Calculated properties

Task: estimate the r2SCAN result for Hf3P2 (P-3m1).
Answer: volume 19 Å³ per atom
Measurements on Hf3P2 (Pnma) find a volume of 17.84 Å³/atom (293 K, diffraction).

Q: What does r²SCAN+U give for CrMoO4 (I41md)?
A: The largest atomic moment is 2.41 μB, the magnetisation is 0.73 T and the lead of parallel spins over the best other order is 18.3 meV per magnetic atom.

Task: estimate the r2SCAN result for the (0001) surface of Ag2In3 (P-3m1) (17.5 Å film).
Answer: mean distance to the nearest neighbour 2.853 Å, distance between the film's outermost nuclei 16.22 Å and shortest distance between two atoms 2.751 Å

Q: What does PET-OMAD-S (machine-learned potential) give for Ti4CN3 (Pm-3m) (remark: without LO-TO splitting)?
A: The top optical phonon is 639 cm⁻¹.

Q: What does a learned potential, at 300 K with vibrations, on a structure that the potential relaxed and DFT didn't give for MoFe2B (Cmcm)?
A: The volume at 300 K with vibrations by a learned potential is 10.61 Å³ per atom.

Task: estimate the HSE06@PBE result for the (100) surface of rutile SnO2 (P42/mnm) (4.8 Å film).
Answer: surface ionization energy 9.3 eV
As measured, SnO2 (rutile, P42/mnm) has a surface ionisation energy of 8.5 eV.

Q: What does r²SCAN+rVV10 give for Ca7TlIn2N2 (Cmmm)?
A: The highest plasma frequency of any direction is 4.17 eV and the difference between the highest and the lowest plasma frequency is 1.94 eV.

Task: estimate the r²SCAN+rVV10 result for SiP2 (P-42m).
Answer: states at Fermi level 0.156 per eV per atom

Task: estimate the PBEsol result for Sr2PI (R-3m).
Answer: energy of formation -1.5 eV per atom

Task: estimate the HSE06+D3 result for TaICl (F-43m).
Answer: volume 23 Å³ per atom

Task: estimate the r2SCAN result for β1-NiZn (P4/mmm).
Answer: volume 12 Å³ per atom
In experiments on it, the volume is 12.19 Å³/atom (diffraction).

Task: estimate the r²SCAN+rVV10 result for gold pentafluoride (AuF5) (C2/c).
Answer: shear modulus 14 GPa and Young's modulus 36 GPa